Q: What does DFT-PBEsol give for Ca2AuN (space group R3m)?
A: The cell volume per atom is 19.5 Å³/atom.
When Ca2AuN (Cmcm) is measured, the volume is 19.89 Å³/atom (diffraction).

Q: What does r2SCAN+rVV10 give for Bi1 Cl6 Li2 Tl1 (space group R-3, No. 148)?
A: The cell volume per atom is 28.4 Å³/atom.

Q: What does r2SCAN+rVV10 give for Nb2MoTe4Se2 (space group R3m)?
A: The cell volume per atom is 25.1 Å³/atom.

Task: estimate the BEEF-vdW result for In1 P1.
Answer: cell volume per atom 26.7 Å³/atom
When In1 P1 (F-43m) is measured, the volume is 25.41 Å³/atom (diffraction).

Task: estimate the DFT-r2SCAN result for Cu4 S1 Se5 (space group Pmmn, No. 59).
Answer: cell volume per atom 19.3 Å³/atom

Q: What does DFT-r2SCAN give for Rh12Ir3Cu (space group P4/mmm)?
A: The cell volume per atom is 13.7 Å³/atom.

Task: estimate the DFT-r2SCAN result for Ag3 Au2 Cu4 (space group C2/m, No. 12).
Answer: cell volume per atom 14.8 Å³/atom

Task: estimate the r2SCAN+rVV10 result for K3Ho3US8 (space group R-3m).
Answer: cell volume per atom 27.0 Å³/atom

Q: What does SCAN give for bcc Al (P = 5 GPa)?
A: The cell volume per atom is 15.8 Å³/atom.
Measurements on Al (Fm-3m) at ambient pressure find a volume of 16.41 Å³/atom (diffraction).

Q: What does MACE-MPA-0 (machine-learned potential) give for Mo1 Si2 Ti3 (space group Fmm2, No. 42) (uniaxial strain ∥ [010]: +2%)?
A: The cell volume per atom is 15.1 Å³/atom.

Task: estimate the r2SCAN+SOC result for Fr1 Lu1 Te2 (space group P63/mmc, No. 194).
Answer: cell volume per atom 39.1 Å³/atom

Task: estimate the DFT-r2SCAN result for KAgPbF6 (space group P312).
Answer: cell volume per atom 18.8 Å³/atom